## 2H-WSe₂
PBEsol on HSE06 bands+SOC results
directionally averaged hole mobility at room temperature: 448.6 cm²/Vs
300 K ab-plane hole mobility μ_h: 509.2 cm²/Vs
μ_h (∥ c, 300 K): 327.5 cm²/Vs
measured: hole mobility 200 cm²/(V s) (single crystal, 1e+17 carriers per cm³, p-type, as-grown), hole mobility 178 cm²/(V s) (4.3e+16 carriers per cm³, in the basal plane, 295 K, Hall mobility, van der Pauw Hall effect), hole mobility 80 cm²/(V s) (1e+16 carriers per cm³, 295 K, Hall mobility, Hall coefficient and conductivity)